{"compound": "tetragonal BeCdSi₂As₄", "space_group": "I-4", "method": "HSE06", "computed minimum direct energy gap [eV]": 1.83}
{"compound": "orthorhombic Ba₂CuScS₄", "space_group": "Fddd", "method": "GGA-PBE", "computed minimum direct energy gap [eV]": 1.97}
{"compound": "monoclinic CuGaO(PO₄)", "space_group": "C2/c", "method": "r²SCANh", "computed minimum direct energy gap [eV]": 3.23, "mass density [g/cm3]": 4.88}
{"compound": "NaBiS2", "space_group": "Cccm", "experimental value": "NaBiS2 (alloy, Fm-3m): band gap = 1.4 eV (nanostructure, optical absorption)", "method": "HSE06", "computed minimum direct energy gap [eV]": 1.38}
{"compound": "orthorhombic CaMgTe₂", "space_group": "Pmc2₁", "method": "HSE06", "computed minimum direct energy gap [eV]": 2.16}
{"compound": "Cd4MnTe5", "space_group": "I-4", "experimental value": "Cd0.8Mn0.2Te (alloy, F-43m): band gap = 1.9 eV (0 K, band-edge photoluminescence)", "method": "HSE06", "computed minimum direct energy gap [eV]": 1.93}
{"compound": "orthorhombic BeBrCl", "space_group": "Cmc2₁", "method": "HSE06", "computed minimum direct energy gap [eV]": 7.06}
{"compound": "cubic potassium telluride", "space_group": "Fm-3m", "method": "HSE06", "computed minimum direct energy gap [eV]": 2.98}
{"compound": "Sr4ScSbS4", "space_group": "I4/m", "method": "HSE06", "computed minimum direct energy gap [eV]": 1.77}
{"compound": "rhombohedral lithium metaphosphate", "space_group": "R-3", "method": "r²SCAN+rVV10", "computed minimum direct energy gap [eV]": 6.13}
{"compound": "orthorhombic K₂CuTaS₄", "space_group": "Fddd", "method": "HSE06", "computed minimum direct energy gap [eV]": 3.25, "mass density [g/cm3]": 3.42, "energy above the convex hull of competing phases [meV per atom]": 13}
{"compound": "cubic lanthanum oxyhydride", "space_group": "F-43m", "method": "HSE06", "computed minimum direct energy gap [eV]": 4.96}
{"compound": "RbAuCl3", "space_group": "C2/m", "system": "no spin", "method": "r²SCAN+rVV10", "computed minimum direct energy gap [eV]": 0.47}
{"compound": "PbSCl", "space_group": "C2/m", "method": "HSE06", "computed minimum direct energy gap [eV]": 2.20}
{"compound": "orthorhombic LiScSnO₄", "space_group": "Imma", "method": "HSE06", "computed minimum direct energy gap [eV]": 4.70}
{"compound": "rhombohedral LaCd₂SbO₆", "space_group": "R3", "method": "HSE06", "computed minimum direct energy gap [eV]": 3.33, "mass density [g/cm3]": 7.14}
{"compound": "trigonal TaNSe", "space_group": "P3m1", "method": "HSE06", "computed minimum direct energy gap [eV]": 1.25}
{"compound": "triclinic Ba₂(CO₃)(TeO₃)", "space_group": "P-1", "method": "HSE06", "computed minimum direct energy gap [eV]": 4.42}
{"compound": "K2LiYBi2", "space_group": "Pmc21", "method": "HSE06", "computed minimum direct energy gap [eV]": 1.85}
{"compound": "Ba3Si2O4Te3", "space_group": "R3m", "method": "HSEsol", "computed minimum direct energy gap [eV]": 2.80, "mass density [g/cm3]": 5.13, "energy above the convex hull of competing phases [meV per atom]": 154}
{"compound": "orthorhombic KInAt₄", "space_group": "I222", "method": "r²SCAN", "computed minimum direct energy gap [eV]": 2.23}
{"compound": "orthorhombic Sr₂PdN₂", "space_group": "Cmc2₁", "method": "HSEsol", "computed minimum direct energy gap [eV]": 1.77, "mass density [g/cm3]": 6.60, "energy above the convex hull of competing phases [meV per atom]": 210}
{"compound": "Tm2S3", "space_group": "R-3c", "method": "HSE06", "remark": "4f levels left out", "computed minimum direct energy gap [eV]": 3.74}
{"compound": "trigonal Ge₃TeI₂Br₂", "space_group": "P-3m1", "method": "HSE06", "computed minimum direct energy gap [eV]": 1.85}